With r2SCAN, quasi-harmonic to first order, at constant pressure, with the electrons' part, if any, we obtain for PdTl (P6₃/mmc) a Cp(300 K) from r2SCAN of 50.8 J/(mol K).
Calculations on Ni₂IrPt (P4/mmm) with r²SCAN yield a hull distance of 36 meV atom⁻¹, a cohesive energy of 5.57 eV per atom, a Fermi-level density of states of 0.76 per eV per atom, a bare electronic specific heat coefficient γ of 7.20 mJ/(mol K²), a ρ_calc of 16.39 g cm⁻³ and an E_form (SOC) of -0.045 eV per atom.
With r²SCAN, we obtain for Y₄Ga₂Si₅ (P2/m) a hull distance of 39 meV atom⁻¹, a cohesive energy of 4.84 eV per atom, a Fermi-level density of states of 0.25 per eV per atom, a bare electronic specific heat coefficient γ of 6.5 mJ/(mol K²) and a ρ_calc of 4.76 g cm⁻³.
With PBEsol+DMFT, we obtain for LuZrTi₄Co₆ (I4/mmm) a coefficient of the T-linear term in the electronic heat capacity of 64.16 mJ/(mol K²).
With PBEsol+DMFT, we obtain for SmCo2P2 (I4/mmm) (+1.6% uniaxial strain along [001]) a coefficient of the T-linear term in the electronic heat capacity of 35.615 mJ/(mol K²).
With r2SCAN+rVV10, we obtain for tantalum disulphide (TaS2) (Fmm2) a hull distance of 6 meV atom⁻¹, a cohesive energy of 6.03 eV per atom, a Fermi-level density of states of 0.57 per eV per atom, a bare electronic specific heat coefficient γ of 4.05 mJ/(mol K²), a ρ_calc of 6.82 g cm⁻³ and an E_form (SOC) of -1.200 eV per atom. When TaS2 (1T, P-3m1) is measured, the Sommerfeld coefficient is 1.401 mJ/(mol K²) (powder, quenched; linear fit, large low-T deviation, may include impurity contribution, low-temperature heat capacity). When TaS2 (P63/mmc) is measured, the formation enthalpy is -354 kJ/mol (powder, Kubaschewski's thermochemical tables). When TaS2 (phase not stated) is measured, the cohesive energy is 5.87 eV per atom and the density is 6.86 g/cm³.
Calculations on Sc₃Zn₅ (I4/mmm) with r²SCAN yield a hull distance of 46 meV atom⁻¹, a cohesive energy of 2.79 eV per atom, a Fermi-level density of states of 0.25 per eV per atom, a bare electronic specific heat coefficient γ of 4.72 mJ/(mol K²) and a ρ_calc of 5.63 g cm⁻³.
With r²SCAN, we obtain for CaTe₂O₅ (Pbcn) a phonon entropy Sph(50 K) of 24.8 J/(mol K), a phonon entropy Sph(100 K) of 67.2 J/(mol K), a phonon entropy Sph(200 K) of 141.6 J/(mol K), a phonon entropy Sph(298 K) of 200.0 J/(mol K), a phonon entropy Sph(600 K) of 321.6 J/(mol K) and a phonon entropy Sph(1000 K) of 419.2 J/(mol K).
Calculations on calcium pernitride (CaN2) (I4/mmm) with r²SCAN yield a lowest Γ-point phonon frequency excluding acoustic modes (imaginary reported as negative) of 282.4 cm⁻¹, an orientation-averaged linear thermal expansion coefficient αL(300 K) of 17.64 ppm/°C, an α⊥c(300 K) of 21.82 ppm/°C, a c-axis coefficient of thermal expansion (CTE) at 300 K of 9.281 ppm/°C, a Grüneisen constant γ at 300 K of 1.803 and an isobaric heat capacity Cp at T = 300 K of 61.32 J/(mol K).
With r²SCAN, we obtain for Y₃Cu₄B₄C₃ (I4/mmm) a hull distance of 47 meV atom⁻¹, a cohesive energy of 5.80 eV per atom, a Fermi-level density of states of 0.24 per eV per atom, a bare electronic specific heat coefficient γ of 8.1 mJ/(mol K²) and a ρ_calc of 5.89 g cm⁻³.
With r²SCAN, we obtain for FeCo3Ga2 (P4/mmm) a hull distance of 25 meV atom⁻¹, a cohesive energy of 4.29 eV per atom, a Fermi-level density of states of 0.34 per eV per atom, a bare electronic specific heat coefficient γ of 4.74 mJ/(mol K²) and a ρ_calc of 8.85 g cm⁻³.
With r2SCAN+rVV10, we obtain for La₄BCl₄ (C2/m) a hull distance of 8 meV atom⁻¹, a cohesive energy of 5.00 eV per atom, a Fermi-level density of states of 0.43 per eV per atom, a bare electronic specific heat coefficient γ of 9.00 mJ/(mol K²) and a ρ_calc of 4.87 g cm⁻³.
With GGA-PBEsol, we obtain for Hf₂N₂S (P-3m1) a lowest Γ-point phonon frequency excluding acoustic modes (imaginary reported as negative) of 120.5 cm⁻¹, an orientation-averaged linear thermal expansion coefficient αL(300 K) of 6.558 ppm/°C, an α⊥c(300 K) of 5.040 ppm/°C, a c-axis coefficient of thermal expansion (CTE) at 300 K of 9.594 ppm/°C, a Grüneisen constant γ at 300 K of 1.517 and an isobaric heat capacity Cp at T = 300 K of 98.40 J/(mol K).
With r²SCAN, we obtain for Pd₂AgGa₂ (P4/mbm) a hull distance of 50 meV atom⁻¹, a cohesive energy of 3.82 eV per atom, a Fermi-level density of states of 0.31 per eV per atom, a bare electronic specific heat coefficient γ of 3.70 mJ/(mol K²) and a ρ_calc of 9.93 g cm⁻³.
With r²SCAN, we obtain for La₂Rh₃Au (R-3m) a hull distance of 47 meV atom⁻¹, a cohesive energy of 5.32 eV per atom, a Fermi-level density of states of 0.65 per eV per atom, a bare electronic specific heat coefficient γ of 9.18 mJ/(mol K²), a ρ_calc of 11.16 g cm⁻³ and an E_form (SOC) of -0.736 eV per atom.
With r²SCAN, we obtain for ZrNb₃Mn₈ (Cm) a cohesive energy of 4.29 eV per atom, a Fermi-level density of states of 0.77 per eV per atom, a bare electronic specific heat coefficient γ of 21.8 mJ/(mol K²) and a ρ_calc of 7.39 g cm⁻³.